When Cs4RbAg3F12 (I4/mmm) is calculated with r2SCAN, the Curie point temperature is 131 K, the mean-field transition temperature TMF is 232 K, the Weiss temperature θW is 73 K and the magnon bandwidth is 189 meV.
When ZrTiMn2Co2 (Imm2, orthorhombic) (superlattice, 1/1 stacking) is calculated with PET-OMat-S (machine-learned potential), the volume is 13 Å³ per atom.
When a (10-11)-oriented surface of Ca2NBr (calcium nitride bromide) (R-3m, rhombohedral) (terminated by half a layer of Br, with Ca beneath, from the bulk band edges) is calculated with HSE06, the surface electron affinity (EA) is 1.6 eV.
When CoRh2Ir (Cm) is calculated with r2SCAN, the net spin moment is 0.0 μ_B/atom.
When Y6Pd2S (P2_1/c, monoclinic) is calculated with r2SCAN, the avg. Bader vol. (Y) is 22.3 Å3, the avg. Bader vol. (Pd) is 39.4 Å3 and the avg. Bader vol. (S) is 26.2 Å3.
We ran r2SCAN+rVV10 on cubic HoTl (111) grown on monoclinic ZrO2 (110) (remark: this method failed a lab check: work of separation) and found that its work of separation (WoS) is 1.87 J m⁻².
When NbIBrCl2 (Immm) is calculated with r2SCAN+rVV10, the mean Bader effective charge QB of Nb is 1.87 e, the mean Bader effective charge QB of I is -0.27 e, the mean Bader effective charge QB of Br is -0.52 e and the mean Bader effective charge QB of Cl is -0.54 e.
We ran r2SCAN+rVV10 on a bilayer with PtTe2 on top of PdSe2 and found that its interlayer binding energy is 16.26 meV Å⁻², its interlayer spacing is 3.359 Å and its interface dipole is -0.092 eV.
We ran r2SCAN+U+rVV10 on CoMn5O12 (C2/m, monoclinic) and found that its Curie point temperature is 76 K, its mean-field transition temperature TMF is 129 K, its Weiss temperature θW is 104 K, its magnon bandwidth is 118 meV, its spin-wave stiffness constant D is 31 meV Å² and its exchange stiffness constant is 1.1 pJ/m.
When Bi7O5F11 (C2, monoclinic) is calculated with PBE0 (remark: it relaxed far from the starting structure), the calculated energy band gap is 6.1 eV. As measured, Bi7O5F11 (C2) has a band gap of 4.05 eV (UV-vis diffuse reflectance).
When CsKPdC2 (P3m1, trigonal) is calculated with LDA, the frequency of the lowest Γ-point optical mode (negative values denote imaginary frequencies) is 36.86 cm-1, the one-third of the trace of the high-frequency dielectric tensor is 5.453 and the long-wavelength refractive index n∞ averaged over polarisation directions is 2.335.
When interstitial H in Hg3ZnS4 (P-43m) is calculated with DD-RSH-CAM, the (+/0) thermodynamic transition level above the valence band edge is 1.28 eV and the (+/0) thermodynamic transition level below the conduction band edge is 0.00 eV.
When TaNbCr4Mo2 (P-4m2) is calculated with PET-OMat-S (machine-learned potential), the volume is 14 Å³ per atom.
We ran PBE on C16 Zr2Ni (I4/mcm, tetragonal) and found that its bulk modulus B0 is 120 GPa. In the lab, Zr2Ni (I4/mcm) shows a bulk modulus of 119 GPa (CuAl2 (C16) type, extrapolated to 0 K).
When GeSiTe3 (R-3) is calculated with HSE06, the ΔHf is -0.1 eV/atom.
We ran r2SCAN+U on BaCu(SeO3)2 (C2/c, monoclinic) and found that its volume is 17 Å³ per atom. Experiment gives BaCu(SeO3)2 (C2/c) a volume of 16.47 Å³/atom (diffraction).
When holes in BaAu2GeTe4 (I222, orthorhombic) is calculated with r2SCAN+SOC (remark: The undoped crystal's own electrons and holes change the coefficient by 10 μV/K or more up to 10¹⁹ per cm³ at 300 K, up to 10²⁰ at 600 K and up to 10²⁰ at 900 K, and the second set's often at heavier doping and lower temperature too. Those values hang on the overlap, and on giving electrons and holes the same relaxation time. r2SCAN can close a real gap. HSE06 gives these bands a gap of 0.11 eV), the maximum power factor divided by relaxation time at room temperature is 3.5 ×10¹⁰ W/(m K² s), the maximum power factor divided by relaxation time at 600 K is 7.3 ×10¹⁰ W/(m K² s) and the maximum power factor divided by relaxation time at 900 K is 11 ×10¹⁰ W/(m K² s).
We ran PBEsol ΔSCF, scaled to measurement on Ca3Ga2Si3O12 garnet and found that its estimated position of the lowest-energy 4f–5d absorption of trivalent cerium is 2.71 eV.
When LaSnSiSb (Pmmm) is calculated with RPA@r2SCAN (remark: doubtful: the cell and its end members may not have kept one structure), the enthalpy of mixing ΔH_mix from the P4/mmm end members LaSn2Sb and LaSi2Sb is 13.01 meV per atom.
We ran r2SCAN on ScIr2Ga (P4/mmm) and found that its nearest-neighbour Ir–Ga distance is 2.65 Å and its nearest-neighbour Sc–Ir distance is 2.75 Å.
When Ga_Zn–Ga_Zn in InGaZnO4 (IGZO) (P2/m, monoclinic) (compositionally ordered alloy) is calculated with HSE06, the binding energy for p-type limit, EF = Ev (energy cost of separating the pair) is -0.41 eV, the binding energy for EF = Ev + Eg/2 (energy cost of separating the pair) is -0.41 eV, the binding energy for n-type limit, EF = Ec (energy cost of separating the pair) is -0.41 eV and the binding energy for neutral pair from neutral constituents (energy cost of separating the pair) is -0.41 eV.
When KGd2NbO6 (C2/m, monoclinic) is calculated with r2SCAN, the energy above the convex hull is 0.0 meV per atom, the cohesive energy is 6.50 eV/atom and the crystal density is 6.27 g cm⁻³.
We ran r2SCAN+SOC on a (10-10)-oriented surface of Mg3Ir2PtIn3 (P-62m, hexagonal) (film thickness 6.6 Å) (remark: doubtful: it includes the strain energy of another functional's geometry) and found that its surface energy σ is 1.3 J m⁻².
We ran r2SCAN+rVV10 on Li2HgGa2Cl6 (P-1) and found that its energy above the convex hull is 109 meV per atom, its cohesive energy is 3.00 eV/atom, its crystal density is 3.11 g cm⁻³ and its E_form (SOC) is -1.366 eV/atom.